Simulation summary

| crystal | space group | case | method | remark | result | experiment |
|---|---|---|---|---|---|---|
| W3ReS7Se | P3m1, No. 156 | tellurium substitutional on sulfur (TeS) (site 7 of 7), substitution level 1/21 | r²SCAN+D3(BJ) | - | ΔE_sub 1.61 eV | - |
| cubic indium phosphide | F-43m, No. 216 | oxygen-sulfur pair (OP–SP) | DFT-HSE06 | - | binding energy of the complex (positive = bound) for O_P^{•} + S_P^{•} ⇌ (O_P–S_P)^{••} -0.16 eV | - |
| Zr2FeCoIr2Al2 | P-4m2, No. 115 | - | DFT-r2SCAN | - | total magnetic moment per atom 0.00 μB per atom | - |
| antimony(III) oxide | C2/m, No. 12 | - | r²SCAN+rVV10 | - | atomic volume 17.3 Å³ per atom | Sb2O3 (Fd-3m): volume = 17.17 Å³/atom (diffraction) |
| magnesium hydroxyfluoride | Pnma, No. 62 | - | DFT-r2SCAN | - | static dielectric constant ε0 5.9 | - |
| GeSbTeSe glass (atomic ratio Ge:Sb:Te:Se = 5:17:20:58) | - | - | r²SCAN+rVV10 | a learned potential made the glass; this method failed its lab check; its conductivities tend to be low | thermal conductivity at room temperature from Allen-Feldman theory 0.146 W m⁻¹ K⁻¹; thermal diffusivity at room temperature 0.117 mm²/s | - |
| Ti2FeRu4RhB2 | P2/m, No. 10 | - | DFT-r2SCAN | - | n(Ti 3d) per atom summed over filled states 2.7; normalized first moment of the occupied Ti 3d projected density of states about EF -2.27 eV; n(Fe 3d) per atom summed over filled states 6.4; normalized first moment of the occupied Fe 3d projected density of states about EF -3.52 eV; n(Ru 4d) per atom summed over filled states 7.3; normalized first moment of the occupied Ru 4d projected density of states about EF -2.93 eV | - |
| C5H7Cl2N5 | Pnma, No. 62 | - | r²SCAN+rVV10 | - | average Bader volume of C 6.9 Å³; average Bader volume of H 3.2 Å³; average Bader volume of N 14.8 Å³; average Bader volume of Cl 33.9 Å³ | - |
| amorphous B68Al32 oxynitride with 38% N | - | - | r²SCAN with HSE06's shift | a learned potential made the glass | computed Eg (Tauc) 4.914 eV; real part of the refractive index at 633 nm 1.722 | - |
| Ba2Au3P | Pmm2, No. 25 | - | DFT-r2SCAN | - | avg. Bader charge (Ba) 1.38 e; avg. Bader charge (Au) -0.67 e; avg. Bader charge (P) -0.75 e | - |
| Sr3LuCrO6 | R-3c, No. 167 | - | r²SCAN+U | - | largest spin magnetic moment in an atom-centered sphere 2.42 Bohr magnetons; splitting between spin-up and spin-down bands averaged over the top 1 eV of filled states 0.003 eV; mean spin-splitting energy over the first 1 eV of the unoccupied bands 0.010 eV; energy of the lowest competing magnetic order relative to the lowest altermagnetic order 0.3 meV per magnetic atom | - |
| CaZr2S4 | Cmcm, No. 63 | - | DFT-r2SCAN | - | partial DOS of Ca 3d states at EF per eV and Ca atom 0.041; partial DOS of Zr 4d states at EF per eV and Zr atom 0.98; partial DOS of S 3p states at EF per eV and S atom 0.085 | - |
| Nb3S4(10-10) (P6_3/m)/Pb2ZrTiO6(100) (I4mm) [perovskite (110)] stack | - | - | r²SCAN+rVV10 | - | minimum atom–atom distance between film and substrate 1.95 Å | - |
| Cs2B12Br12 | R-3, No. 148 | - | r²SCAN+rVV10 | - | avg. Bader charge (Cs) 0.85 e; avg. Bader charge (B) 0.46 e; avg. Bader charge (Br) -0.60 e | - |
| copper aluminum diselenide | P4_2/m, No. 84 | (001) in-plane biaxial strain of +1.5% | r²SCAN+rVV10 | - | atomic volume 25.7 Å³ per atom | unstrained CuAlSe2 (I-42d): volume = 21.54 Å³/atom (diffraction) |
| BaAuF4 | I4/mcm | - | DFT-r2SCAN | - | dNN(Au–F) 2.11 Å; dNN(Ba–F) 2.67 Å | - |